- Tl9CeTe6 (I4/m): DFT (r2SCAN) density ρ 8.35 g/cm³, formation energy ΔEcp relative to the most competing phases -24 meV atom⁻¹, cohesive energy (E_coh) 2.87 eV atom⁻¹
- NaOsO2Cl2 (Amm2): DFT (r2SCAN) lowest principal plasma energy 0.16 eV, solar absorption efficiency of a flat surface 42 %, visible light transmittance of a film 20 nm thick 87 %
- TaB₂C (Pmma): DFT (r2SCAN) cell volume per atom 9.0 Å³/atom
- arsenic(III) selenide (As₂Se₃) (C2/m), two-dimensional crystal, 2-layer: PBE+D3(BJ) cleavage energy Ecl 0.52 J/m2
- LiSn2Se3 (Immm): PBEsol with the coupling to phonons electronic specific heat coefficient γ 12.95 mJ/(mol K²)
- TlCoO₂ (I4̄2d): r²SCAN+U density ρ 7.79 g/cm³, formation energy ΔEcp relative to the most competing phases 153 meV atom⁻¹
- WRhB (Cmcm), spin-paired calculation: DFT (r2SCAN) incompressibility 314 GPa
- K₂LiScSb₂ (P4̄m2): DFT (r2SCAN) formation energy per atom -0.87 eV atom⁻¹
- MgGa₂Si₂O₈ (Cmce): DFT (r2SCAN) net magnetization 0.00 μB per atom
- manganese(IV) selenite (Mn(SeO₃)₂) (Pa3̄): DFT (r2SCAN) calculated VBM–CBM gap 2.07 eV
- wurtzite zinc telluride, ε_[0001] = +1.6%, uniaxial: DFT-PBEsol minimum optical phonon frequency ω_min at the Γ point (imaginary modes negative) 41.21 1/cm, mean κ_lat (T = 300 K) 17.34 W/m·K, in-plane (⊥ c) lattice thermal conductivity at 300 K 17.49 W/m·K, lattice contribution to the c-axis thermal conductivity at 300 K 17.05 W/m·K, average κL at 300 K (isotopically pure) 17.98 W/m·K [observed: unstrained ZnTe (F-43m): thermal conductivity = 13.21 W/(m K) (295 K, photopyroelectric diffusivity and effusivity); unstrained ZnTe (cubic, F-43m): thermal conductivity = 0.18 W/(cm K) (300 K)]
- LaThNi₄ (P4/nmm): DFT (r2SCAN) cell volume per atom 18.0 Å³/atom
- AlB2N2P (P3m1), -1.5% biaxial strain in the (0001) plane: PBE0 calculated VBM–CBM gap 1.20 eV
- Zr₂OSe₃ (P3̄m1): hybrid DFT (HSE06) calculated VBM–CBM gap 0.86 eV
- B1 lanthanum monotelluride: DFT (r2SCAN) electronic density of states near the Fermi level (within about 0.2 eV) 0.694 states/eV per atom, Fermi-surface average of vF 6.479 10⁵ m/s
- Tl₅BiO₄ (P1), spin-paired calculation: DFT (r2SCAN) calculated VBM–CBM gap 1.28 eV